First-principles data

According to DFT (r2SCAN), monoclinic FeNiGe₂P₆ (C2) has an atomic volume of 15.7 Å³ per atom.
According to DFT (PBEsol), monoclinic Mg₂STe (Cm) (remark: doubtful: it relaxed to a cell whose proportions differ from the given one's by over 8%) has an atomic volume of 27.5 Å³ per atom.
According to DFT (r2SCAN), CaIr2In9 (P6/mmm) has an atomic volume of 24.1 Å³ per atom.
According to DFT (r2SCAN), La8CoIrAu2 (P2/m) has an atomic volume of 31.7 Å³ per atom.
According to DFT (r2SCAN), RbCu3Se2 (P-3m1) has an atomic volume of 27.1 Å³ per atom.
According to r2SCAN+U, monoclinic Mn₂F₅ (C2/c) has an atomic volume of 11.1 Å³ per atom.
At the DFT (PBEsol) level, tetragonal CsTl₂NbSe₄ (I4̄2m) shows an atomic volume of 32.7 Å³ per atom.
At the r2SCAN+rVV10 level, monoclinic Rh₃Te₄ (C2/m) shows an atomic volume of 21.9 Å³ per atom.
At the WC level, trigonal InGaAsSb (P3m1) shows an atomic volume of 28.5 Å³ per atom.
According to MACE-MPA-0 (machine-learned potential), tetragonal Fe₂AlSi (P4/mmm) has an atomic volume of 10.9 Å³ per atom.
When Ga2Se2Te (I41md) is measured, the volume is 28.26 Å³/atom (diffraction). According to mBEEF, tetragonal Ga₂Se₂Te (I4₁md) has an atomic volume of 30.1 Å³ per atom.
According to DFT (r2SCAN), 2H-AuAlO₂ has an atomic volume of 11.1 Å³ per atom.
According to r2SCAN+SOC, rhombohedral InGa₂B₂Bi₅ (R3m) has an atomic volume of 28.9 Å³ per atom.
According to DFT (r2SCAN), cubic GaAl₃As₄ (P4̄3m) has an atomic volume of 22.9 Å³ per atom.
According to r2SCAN+rVV10, Pt3Ag2Au4 (P-3m1) has an atomic volume of 16.3 Å³ per atom.
According to DFT (r2SCAN), LaScNi4 (F-43m) has an atomic volume of 14.9 Å³ per atom.
Experimentally, AgSbS2 (C2/c) has a volume of 23.17 Å³/atom (diffraction). At the hybrid DFT (HSE06) level, AgSbS2 (Cm) shows an atomic volume of 23.5 Å³ per atom.
According to DFT (r2SCAN), tetragonal TlCu₆S₄ (I4/mmm) has an atomic volume of 16.7 Å³ per atom.
At the r2SCAN+rVV10 level, cubic NaAu₃ZrSe₄ (P4̄3m) shows an atomic volume of 26.3 Å³ per atom.
According to optB86b-vdW, tetragonal ScZrZn (P4/nmm) has an atomic volume of 20.1 Å³ per atom.
According to DFT (r2SCAN), YMg2Pt (Cmcm) has an atomic volume of 21.8 Å³ per atom.
According to r2SCAN+rVV10, monoclinic DyInI₃Br (Pc) has an atomic volume of 40.3 Å³ per atom.
At the r2SCAN+U level, monoclinic NaMn₂Mo₂O₁₀H₃ (C2/m) shows an atomic volume of 11.9 Å³ per atom.
At the DFT (PBEsol) level, Ti2Ta2C3 (C2/m) shows an atomic volume of 11.7 Å³ per atom.